formula; space group; case; functional; remark; result; measured
GdAl3(BO3)4; C2; -; r2SCAN; -; "effective density of valence states at 300 K 1e+21 per cm³; distance to the next valence band of its spin 0.00 eV; distance to the valence top of the other spin 0.02 eV"; -
Ba2P2S6; P21/c; -; r²SCAN+rVV10; without LO-TO splitting; top optical phonon 608 cm⁻¹; -
CuTi₂Zn; P4/mmm, No. 123; -; r2SCAN; -; mean interband ε2 from 800 to 2500 nm 24; -
Zn4STe3; Amm2; -; r2SCAN; -; "density 5.358 g/cm³; mean distance to the nearest neighbour 2.497 Å; lattice constant a 4.206 Å; lattice constant b 8.408 Å; lattice constant c 11.86 Å; mean distance from the Zn site to its 4 nearest neighbours 2.576 Å"; -
N₂Sc₇Sn₃; I4/mmm, No. 139; -; r2SCAN; -; "nearest neighbours (Sc–N) 2.20 Å; nearest neighbours (Sc–Sn) 3.02 Å"; -
Ba₂BiSn₈; P-1, No. 2; -; r2SCAN; -; "plasma frequency 3.28 eV; rms Fermi velocity 5.55 ×10⁵ m/s; resistivity times mean free path 27.7 ×10⁻¹⁶ Ω m²; lowest plasma frequency 2.73 eV; highest plasma frequency 3.98 eV; resistivity times mean free path along best axis 20.1 ×10⁻¹⁶ Ω m²"; -
AlCrMn₂; P4/mmm, No. 123; -; r2SCAN; -; "site moments (Mn) 3.61 μB; site moments (Cr) -2.95 μB; site moments (Al) -0.09 μB"; -
GaNiTi₂; P4/mmm, No. 123; -; PBEsol+DMFT; -; "largest lasting moment of a d shell in the paramagnet 0.229 μB; largest instantaneous moment of a d shell 1.660 μB; mass enhancement of the quasiparticles 1.328"; -
LaRh₂Ti₂(100) surface; I4/mmm, No. 139; t_film = 4.3 Å; AM05; doubtful: it includes the strain energy of another functional's geometry; surface energy 1.73 J/m²; -
La₂Pd₄Zn₃; Cmce, No. 64; -; r2SCAN; -; resistivity times mean free path along worst axis 34.6 ×10⁻¹⁶ Ω m²; -
SrBeSbH; P3m1; -; r2SCAN; -; static permittivity 13.2; -
beta-N₄Si₃; P6₃/m, No. 176; -; r²SCAN+SOC; -; volume 10.4 Å³ per atom; volume 10.42 Å³/atom (diffraction)
LiOH·H₂O; C2/m, No. 12; -; HSE06; -; "calculated least direct gap 6.97 eV; calculated band gap with spin-orbit coupling 6.80 eV"; -
Rb2PbI4; C2/m; -; PBEsol; -; hole mass (harmonic mean over directions) 1.226 m_e; -
ordered TiGe₀.₂₅Si₀.₇₅; P2₁/m, No. 11; -; r2SCAN; -; "shear modulus 98.7 GPa; Young's modulus 243 GPa; Poisson ratio 0.23; density 4.81 g/cm³; hydrostatic bulk modulus 149 GPa; universal anisotropy index 0.36"; -
BrCs₃I; P2₁/m, No. 11; -; r²SCAN+rVV10; -; "electrons per atom (filled shells, Cs 5p) 6.0; band centre from the Fermi level (filled shells, Cs 5p) -11.08 eV; electrons per atom (filled shells, I 5p) 5.8; band centre from the Fermi level (filled shells, I 5p) -4.43 eV; electrons per atom (filled shells, Br 4p) 5.8; band centre from the Fermi level (filled shells, Br 4p) -4.96 eV"; -